Calculated properties

NZr3 [R-3c, rhombohedral] by DFT-r2SCAN => rigidity modulus 69 GPa, modulus of elasticity 179 GPa
IrMo3Ta6 [P2_1/m, monoclinic] by DFT-r2SCAN => unscreened plasma frequency 4.47 eV, rms electron group velocity at EF 4.94 ×10⁵ m/s, resistivity–mean free path product (ρλ) 13.1 ×10⁻¹⁶ Ω m², minimum plasma frequency 4.34 eV, maximum plasma energy ħω_p 4.64 eV, product of bulk resistivity and mean free path (ρ0λ) along the optimal axis 12.1 ×10⁻¹⁶ Ω m²
double perovskite Ba2DyO6Os by DFT-r2SCAN => V/N 15 Å3/atom
N2TiZr2 [C2/m, monoclinic] by r2SCAN+DMFT at 600 K, paramagnetic => mass renormalisation factor within DMFT 1.10, γ per formula unit (DMFT) 4.2 mJ/(mol K²), max. local √⟨m_z²⟩ (DMFT) 1.45 Bohr magnetons, maximum persistent local moment μ_loc (one Cartesian component, paramagnetic DMFT) 0.10 Bohr magnetons, calculated paramagnetic-phase band gap from dynamical mean-field theory 0.0 eV
Cu2O4Sr [I4_1/a, tetragonal], O monovacancy by r2SCAN with HSE06 band edges (remark: further charges may be stable) => (+/2+) level relative to the valence band maximum 0.70 eV, (+/2+) level's depth below the conduction band minimum 1.61 eV, (0/+) level relative to the valence band maximum 1.56 eV, (0/+) level's depth below the conduction band minimum 0.75 eV
Ge2Ru2Sm [I4/mmm, tetragonal] by DFT-r2SCAN => N(E) within ~0.2 eV of EF 1.083 states/eV per atom, near-EF spin polarization 54.95 %, largest on-site spin moment 5.542 Bohr magnetons
Ba2BiZnO6 [Fm-3m] by DFT-r2SCAN => reflectance at 450 nm 12 %, reflectance at 550 nm 9 %, reflectance at 633 nm 8 %, reflectance at 650 nm 8 %
Bi2Ga3N [P4/mmm, tetragonal] by DFT-HSE06 (remark: without LO-TO splitting) => maximum zone-center phonon frequency (no LO-TO splitting) 255 cm^-1
TaTiRu2 [P4/mmm] by DFT-HSE06 => N(E) within ~0.2 eV of EF 0.523 states/eV per atom, average Fermi velocity 5.256 10⁵ m/s
Bi2OS2 [P4/nmm, tetragonal], (001) biaxial strain, ε = -1.5% by HSE06+D3 => calculated E_gap 1.3 eV; vs experiment: Bi2OS2 (P4/nmm): optical gap = 0.99 eV (from a Tauc plot that assumes a direct transition, at an unstated temperature, by diffuse reflectance, on a powder)
Al6As4InSb3 [C2/m, monoclinic], external pressure of 2 GPa by DFT-PBEsol (remark: without LO-TO splitting) => maximum zone-center phonon frequency (no LO-TO splitting) 285 cm^-1
AlTiV [I4mm, tetragonal] by MACE-MPA-0 (machine-learned potential) => stiffness matrix element C44 82.06 GPa, Poisson's ratio (Voigt–Reuss–Hill average) 0.335